Simulation summary

We ran r2SCAN on Ni3B2 (C2/c) and found that its E_form is -0.24 eV atom⁻¹.

When LaNb4O6 (P4/mmm) is calculated with r2SCAN, the E_form is -2.64 eV atom⁻¹.

We ran PBEsol on CsRbAg4I6 (Amm2) and found that its bulk modulus B_0 is 12 GPa.

We ran GFN1-xTB (tight binding) on zinc-blende BP (F-43m) (at 6 GPa) and found that its hole effective mass (harmonic mean over directions) is 0.241 m_e.

We ran PBEsol on Cd5Se2Te3 (I-4m2) (at 4 GPa) and found that its hole effective mass (harmonic mean over directions) is 0.171 m_e.

We ran r2SCAN on cubic TiNbMoRh (F4̄3m) and found that its lowest q = 0 optical phonon frequency ν_opt (minus sign if imaginary) is 193.6 1/cm, its dimensionless electron–phonon coupling λ_el-ph is 0.277 and its mean free path l_e of conduction electrons at 300 K is 12.77 nm.

We ran r2SCAN on tetragonal Mn₄Al₅Sn (P4/nmm) and found that its E_form is -0.21 eV atom⁻¹.

When D03 Fe₃Be is calculated with r2SCAN, the E_form is 0.01 eV atom⁻¹.

When monoclinic CsSb(CO₃)F₂ (P2₁) is calculated with r2SCAN, the E_form is -2.01 eV atom⁻¹.

When 4H-SiC grown at T = 2200 °C with anion share 0.8 and doped with Al to 10^17 cm^-3 is calculated with VASP (PBEsol with hybrid band edges) (remark: in holes, at the solubility limit), the base-10 logarithm of the doping limit per cm³ is 17.88.

We ran r2SCAN on triclinic LiLaSi₂S₆ (P1) and found that its mass density is 2.87 g/cm3, its ΔE vs. competing phases is 77 meV atom⁻¹ and its cohesive energy is 4.56 eV atom⁻¹.

When monoclinic Al₂PAs (Pm) (+0.8% uniaxial strain along [010]) is calculated with PBE, the low-frequency dielectric constant is 11.0.

We ran r2SCAN on GdHfH4 (P4/mmm) and found that its mass density is 9.22 g/cm3, its ΔE vs. competing phases is 3 meV atom⁻¹, its cohesive energy is 3.92 eV atom⁻¹ and its DOS(E_F) is 0.15 per eV per atom.

We ran PBEsol on L12 ZrPt3 (Pm-3m) and found that its mass density is 17.60 g/cm3 and its DOS(E_F) is 0.11 per eV per atom.

When orthorhombic CoPS (Pmn2₁) is calculated with r2SCAN, the total magnetic moment per atom is 0.00 μB per atom.

We ran PET-OMAD-S (machine-learned potential) on zinc-blende AlP (F-43m) (+0.8% biaxial strain in the (110) plane) and found that its lowest q = 0 optical phonon frequency ν_opt (minus sign if imaginary) is 424.0 1/cm, its isotropic average of the lattice thermal conductivity tensor at 300 K is 83.89 W/(m·K) and its isotropic average of the lattice thermal conductivity tensor at 300 K in the absence of isotopic disorder is 83.89 W/(m·K). Measurements on unstrained AlP (F-43m) find a thermal conductivity of 0.9 W/(cm K), or 90 W/(m K) (300 K).

We ran VASP (PBEsol with hybrid band edges) on Nb-doped WS₂ (10^20.7 cm⁻³) grown at 700 °C with an anion share of 0.65 and found that its log10 of the hole concentration in cm⁻³ is 20.70, its solid solubility as log10(atoms/cm³) is 20.28 and its dopant chemical potential relative to saturation is 0.407 eV.

When P-doped ZnTe (10^18.15 cm⁻³) grown at 485 °C with an anion share of 0.42 is calculated with our DFT code (r²SCAN), the log10 of the hole concentration in cm⁻³ is 18.01, the acceptor ionization energy is 0.0447 eV and the dopant chemical potential relative to saturation is -0.368 eV.

When orthorhombic LaMnCo₄ (Cmmm) is calculated with PBE, the mass density is 7.79 g/cm3, the ΔE vs. competing phases is 59 meV atom⁻¹, the cohesive energy is 4.69 eV atom⁻¹ and the DOS(E_F) is 1.15 per eV per atom.

When rhombohedral RbCd(NO₂)₃ (R3) is calculated with r2SCAN, the mean atomic volume is 14.0 Å3/atom. Measurements on it find a volume of 14.11 Å³/atom (diffraction).

We ran WC on Ga2NSb (P3m1) (remark: doubtful) and found that its DOS(E_F) is 0.379 states/eV per atom.

When tetragonal MnUNS (P4/nmm) is calculated with r²SCAN+rVV10, the total magnetic moment per atom is 0.50 μB per atom.

We ran r2SCAN on tetragonal Cs₃PdH₃ (P4/mmm) and found that its mass density is 4.17 g/cm3, its ΔE vs. competing phases is 44 meV atom⁻¹ and its cohesive energy is 2.13 eV atom⁻¹.

When β-TaNO (P2₁/c) (-3.6% uniaxial strain along [001], other dimensions held) is calculated with CHGNet 0.3.0 (machine-learned potential) (remark: without LO-TO splitting), the ω_max(Γ) is 746 1/cm. Experiment gives unstrained TaNO (P21/c) a highest zone-centre phonon of 835 cm⁻¹ (powder, Raman at ambient conditions).

We ran r2SCAN on tetragonal Na₂Au (I4/mcm) and found that its shear elastic modulus is 12 GPa and its tensile modulus is 32 GPa.

When trigonal Nb₂ZrCN₂ (P3m1) is calculated with PET-OMat-S (machine-learned potential), the bulk modulus B_0 is 261 GPa.

We ran AM05 on tetragonal Sc₂PC₂ (I4/mmm) and found that its E_form is -0.46 eV atom⁻¹.

When rock-salt NaF is calculated with PBEsol, the mean atomic volume is 12.4 Å3/atom. As measured, NaF (Fm-3m) has a volume of 12.49 Å³/atom (341 K, diffraction).

We ran PBEsol on tetragonal MgTi₃ON₃ (P4/mmm) and found that its electron-phonon resistivity at 300 K is 22.7 μΩ cm.

We ran PBE+D3(BJ) on a sheet of CuAlI4 (C2/m) (3 layers) and found that its cleaving energy is 0.27 J/m².

We ran PET-MAD-S 1.6 (machine-learned potential) on Al4PAs2Sb (Pmm2) (+0.8% uniaxial strain along [100]) and found that its E_strained − E_unstrained is 0.442 meV atom⁻¹ and its tension-positive uniaxial stress is 0.740 GPa.

We ran PBE on Cr2NiPt (I4/mmm) and found that its largest atomic magnetic moment is 2.24 μ_B, its magnetisation μ_0M is 0.00 T and its magnitude of the spin polarisation P at the Fermi energy is 0.0 %.